[GGA-PBEsol] Lu2CuO4 in I4/mmm: volume = 12 Å³ per atom
[r2SCAN+D3(BJ)] Hf4SnS3Se7 in P3m1, [1-100] axis strained uniaxially by +0.8%: volume = 25 Å³ per atom
[r2SCAN+rVV10] Hf9PdZn3Pb in P63/mmc: volume = 20 Å³ per atom
[r2SCAN+rVV10] Ti2Si2O7 in C2/m: volume = 11 Å³ per atom
[r2SCAN meta-GGA] Co2NiCuN in P4/mmm: volume = 10 Å³ per atom
[GGA-PBEsol] ScRu4Ge2 in P42/mnm: volume = 15 Å³ per atom
[r2SCAN+rVV10] LiGeO2F in P21/m: volume = 9 Å³ per atom
[r2SCAN+D3(BJ)-ATM] Sc5AgSe8 in F-43m: volume = 25 Å³ per atom
[HSE06 hybrid DFT] HfMo3 in Immm: volume = 17 Å³ per atom
[r2SCANh] Rb4As2S5 in Cm: volume = 34 Å³ per atom
[r2SCAN meta-GGA] YHfZrPt2AuSb4 in I212121: volume = 22 Å³ per atom
[r2SCAN meta-GGA] LiCuSnS3 in P21/m: volume = 19 Å³ per atom
[r2SCAN meta-GGA] CaAuO2 in C2/m: volume = 14 Å³ per atom
[HSE06 hybrid DFT] Mg2LaTaO6 in R-3: volume = 13 Å³ per atom
[r2SCAN meta-GGA] TaW4 in I4/m: volume = 16 Å³ per atom
[r2SCAN+D3(BJ)] Cs3ClBr2 in Immm: volume = 46 Å³ per atom
[r2SCAN+rVV10] C2H13B11KNO in C2/m: volume = 9 Å³ per atom; vs expt.: volume 9.93 Å³/atom (173 K, diffraction)
[r2SCAN meta-GGA] Y10RuZn3 in P63/mmc: volume = 27 Å³ per atom
[r2SCAN meta-GGA] Eu2SbH in P4/nmm: volume = 25 Å³ per atom
[r2SCAN meta-GGA] WMoRhPt in Pmmm: volume = 15 Å³ per atom
[r2SCAN meta-GGA] Rb2KMg2H7 in I4/mmm: volume = 15 Å³ per atom
[r2SCAN meta-GGA] GePbSi3C4Sn in P1: volume = 15 Å³ per atom
[HSE06+D3] NaGaTe2 in I-42d: volume = 31 Å³ per atom
[AM05] B3NP2 in Imm2: volume = 9 Å³ per atom